Simulation summary

r²SCAN+U predicts that Li3MnFeO6 (No. 5) has an electron effective mass at 4° from [10−1] of 2.5 m_e, an electron effective mass at 6° from [101] of 3.3 m_e and an electron effective mass along the b axis of 6.3 m_e. In the lab, NaBeAs (P63/mmc) shows a = 3.82, c = 8.948 Å (diffraction) and a density of 3.16 g/cm³ (Ni2In type, directly measured density). r2SCAN gives NaBeAs (No. 194) a unit cell dimension a of 3.813 Å, a unit-cell edge length c of 8.846 Å, a ρ of 3.188 g/cm3, a mean NN distance of 2.508 Å and a minimum distance from Be to any other atom of 2.201 Å. HSE06 predicts that TiMoC2 (No. 194) has a theoretical E_g of 0.0 eV. r2SCAN predicts that NbFe4Co (F-43m) has an imaginary part of the dielectric constant due to interband transitions at 3 eV of 19 and an imaginary part of the dielectric constant due to interband transitions at 5 eV of 9.1. r²SCAN+rVV10 with HSE06 band edges predicts that Tm incorporated on the Pb sublattice in rock-salt lead monotelluride (Fm-3m) (in the growth that favours it most) (remark: further charges may be stable) has an energy of formation for net charge +1 with the electron chemical potential at the VBM of -0.68 eV and an energy of formation for net charge 0 with the electron chemical potential at the VBM of 0.47 eV. r2SCAN predicts that HfZrP (No. 62) has a formation energy from the elements of -1.1 eV/atom. r2SCAN gives Tb4CoCd (No. 216) a critical temperature T_c (Coulomb pseudopotential μ* = 0.10, 4f moments excluded) of 1.1 K and a critical temperature T_c (Coulomb pseudopotential μ* = 0.16, 4f moments excluded) of 0.32 K. r2SCAN gives Mn4TlAl (No. 65) (remark: doubtful: the reference from which the result counts may be unsound) a formation energy from the elements of 0.5 eV/atom. r2SCAN gives Ba4Ir6O19 (No. 197) a maximum sphere-projected spin moment of 0.43 Bohr magnetons. r²SCAN with spin–orbit coupling predicts that mobile electrons in BaBiO2(NO3) (No. 8) has a maximum PF/τ at 300 K of 5.7 ×10¹⁰ W/(m K² s), a maximum PF/τ at 600 K of 5.6 ×10¹⁰ W/(m K² s) and a maximum PF/τ at 900 K of 4.6 ×10¹⁰ W/(m K² s). r²SCAN+U gives CuSn(SO4)2 (No. 2) a principal component of the electric field gradient at the sulfur site of -1.00 ×10²¹ V/m², an EFG asymmetry parameter η at the S site of 0.74, a modulus of the sulfur nuclear quadrupole coupling e²Qq/h of 1.67 MHz and a S NQR frequency ν_NQR (highest line) of 0.909 MHz. r²SCAN+rVV10 gives Rb2Ga2P2S9 (No. 31) a conduction-band density-of-states effective mass of 3.3 m_e, an effective density of states in the conduction band at 300 K of 1.5e+20 cm⁻³, an energy difference between the first and second conduction bands of 0.00 eV, an effective mass (holes) of 3.1 m_e, a hole DOS effective mass of 4.4 m_e and an effective density of states for holes at T = 300 K of 2.3e+20 cm⁻³. TM predicts that Al4BNP4 (No. 160) has a hole effective mass (harmonic mean over directions) of 0.421 m_e. r²SCAN+rVV10 gives the (111) surface of ZnAs (Pbca) a specific surface energy of 0.7 J m⁻². r2SCAN gives Sr2ZrIrO6 (P21/c) a principal component of the electric field gradient at the strontium site of -3.28 ×10²¹ V/m², an EFG asymmetry parameter η at the Sr site of 0.68, a modulus of the strontium nuclear quadrupole coupling e²Qq/h of 24.2 MHz, a Sr NQR frequency ν_NQR (highest line) of 3.87 MHz, a principal component of the electric field gradient at the zirconium site of 0.53 ×10²¹ V/m² and an EFG asymmetry parameter η at the Zr site of 0.68. r²SCAN+U predicts that Ra3Fe2O6 (No. 139) has a Fe spin moment magnitude (with SOC) of 3.71 Bohr magnetons. r²SCAN+rVV10 shifted to the HSE06 gap predicts that K2S (potassium sulphide) (No. 225) has a static refractive index n(0) of 1.75, a high-frequency dielectric constant of 3.08, a RI at 589 nm of 1.82, an Abbe's number of 15, a direct absorption onset at α = 1 μm⁻¹ of 3.57 eV and a theoretical energy difference ΔE (absorption onset minus band gap) of 0.21 eV. In experiments on unstrained V2O3 (R-3c), the ordered moment is 1.2 μB (for V). rVV10 gives corundum-type vanadium(III) oxide (+2.4% [0001] uniaxial strain) an electronic density of states near the Fermi level (within about 0.2 eV) of 0.617 states/eV per atom, a spin polarization P close to the Fermi level of 53.33 % and a max. atomic spin moment m_s of 1.141 Bohr magnetons. r²SCAN+rVV10 gives struvite-type KMgAsO4·6H2O (remark: has imaginary modes) a most negative phonon frequency of -467 cm⁻¹, an ω_max of 3793 cm⁻¹ and a maximum ω_LO(Γ) of 3793 cm⁻¹. r2SCAN gives CuNb(PO4)2 (No. 11) an effective mass of holes in the b direction of 1.7 m_e and a m_h* (∥ a) of 6.7 m_e. r2SCAN gives a N–Al defect pair (NO–AlZr) in monoclinic zirconium dioxide (remark: the host may rearrange around Al_Zr–N_O(0)) a pairing energy for Al(Zr)[-] + N(O)[+] -> (Al(Zr)–N(O))[0] (> 0 is attractive) of 1.21 eV. r²SCAN+rVV10 predicts that cubic GaP(110) with a tetragonal SrNb4O6(001) overlayer has a shortest interatomic distance across the interface of 2.97 Å and a potential step due to the interface dipole of -2.65 eV. r²SCAN with spin–orbit coupling gives p-type transport in Bi2S3 (bismuth(III) sulfide) (No. 12) (remark: The undoped crystal's own electrons and holes change the coefficient by 10 μV/K or more up to 10¹⁹ per cm³ at 600 K and up to 10²⁰ at 900 K, and the second set's often at heavier doping and lower temperature too. Those values, of which some even have their sign reversed, hang on the gap, and on giving electrons and holes the same relaxation time. r2SCAN usually makes a gap too narrow. HSE06 gives these bands a gap of 0.62 eV) a thermopower at 300 K for a doping level of 1e+18 cm⁻³ of 511 uV/K, a thermopower at 300 K for a doping level of 1e+19 cm⁻³ of 314 uV/K, a thermopower at 300 K for a doping level of 1e+20 cm⁻³ of 134 uV/K and a thermopower at 300 K for a doping level of 1e+21 cm⁻³ of 44 uV/K. r²SCAN+rVV10 predicts that La4RhSe2S (No. 10) (remark: metallic, and in good metals electrons carry most of the heat) has a B/G ratio of 2.30, a longitudinal wave velocity of 4.14 km s⁻¹, a transverse sound velocity of 2.17 km s⁻¹, an average sound velocity of 2.43 km s⁻¹, a characteristic Debye temperature Θ of 240 K and a lower limit of lattice thermal conductivity of 0.52 W/(m K).